Computed values

- SrSb2SeF in C2/m: r2SCAN+rVV10 volume per atom 25.3 Å³ per atom
- SiSe2 in I-42d: DFT-PBEsol volume per atom 25.4 Å³ per atom; vs lab value: SiSe2 (Ibam): volume 28.28 Å³/atom (diffraction)
- RbTi2O2F5 in Pmmm: DFT (r2SCAN) volume per atom 14.9 Å³ per atom
- HfGeN2 in P4/mmm: LAK volume per atom 12.0 Å³ per atom
- ordered Sn0.625Si0.375 in P3m1: SevenNet-l3i5 (machine-learned potential) volume per atom 29.6 Å³ per atom
- CsAlTe2 in I-42d: hybrid DFT (HSE06) volume per atom 40.3 Å³ per atom
- CsAu3 in R-3: DFT (r2SCAN) volume per atom 32.7 Å³ per atom
- DyBO3 in Ama2: r2SCAN+rVV10 volume per atom 11.6 Å³ per atom